Simulation summary

Crystal & Space group & System & expt. & Theory & Average volume per atom [Å^3/atom] \\
\hline
CdSeO4·H2O & P2_1/c, no. 14 & - & volume 11.59 Å³/atom (diffraction) & DFT (r2SCAN) & 11.6 \\
Cu2CaCs3F9 & C2, no. 5 & - & - & r2SCAN+U & 16.6 \\
PtPdSi & Amm2 & +3% uniaxial strain along [100] & - & PET-OMat-S (machine-learned potential) & 14.7 \\
Pt6La5 & Cmmm, no. 65 & - & - & DFT (r2SCAN) & 24.8 \\
C6H4ClN3O4 & P2_1, no. 4 & - & volume 11.03 Å³/atom (100 K, diffraction) & r2SCAN+rVV10 & 10.6 \\
YHgPb & P63mc & - & - & HISS & 26.3 \\
Bi2Ir & Fm-3m & - & - & PET-OMAD-S (machine-learned potential) & 24.6 \\
RhGeO4 & Cmmm, no. 65 & under uniaxial strain of +1% in the [010] direction & - & hybrid DFT (HSE06) & 9.9 \\
Ti4MoWSe2Te10 & Cm & -2% uniaxial strain along [010] & - & rVV10 & 26.6 \\
Y3GeC & Cmcm, no. 63 & - & - & DFT (r2SCAN) & 22.2 \\
AlPd2 & Pnma, no. 62 & - & - & PET-OMat (a learned potential that was trained on PBE), at its own relaxed structure and not DFT's & 14.7 \\
PdGeO4 & Cmmm, no. 65 & - & - & DFT (r2SCAN) & 10.0 \\
C8H10 & P2_1/c, no. 14 & under 1 GPa pressure & C8H10 (P21/c) at ambient pressure: volume 9.18 Å³/atom (160 K, diffraction) & rVV10 & 7.9 \\
Ir4Ge5 & P-4c2, no. 116 & - & - & DFT-PBEsol & 16.1 \\
MgTi3N2 & P6_3/mmc, no. 194 & - & - & r2SCAN+D3(BJ) & 12.7 \\
Hg2Li2SrP2 & R-3m & - & - & DFT-PBEsol & 20.0 \\
A15 Ta & - & - & Ta (P-421m): volume 18.44 Å³/atom (295 K, diffraction) & PET-OMAD-S (machine-learned potential) & 18.0 \\
Sn2CuAu2Ni & Immm, no. 71 & under uniaxial strain of +0.75% in the [001] direction & - & DFT-PBEsol & 17.3 \\
LuV0.5Ni0.5O3 & Pnma, no. 62 & random substitutional alloy & - & r2SCAN+U & 10.8 \\
Mg5CdPt4Au2 & I4/mmm & at 10 GPa & - & r2SCAN+rVV10 & 15.1 \\
InYTe2 & Pmmn, no. 59 & - & - & r2SCAN+rVV10 & 33.0 \\
Au6Cu & P4/mmm, no. 123 & - & - & DFT (r2SCAN) & 18.1 \\
Na4F & R-3m & - & - & DFT (r2SCAN) & 25.7 \\
Tl2TiTe3O12 & C2 & - & - & DFT (r2SCAN) & 14.4 \\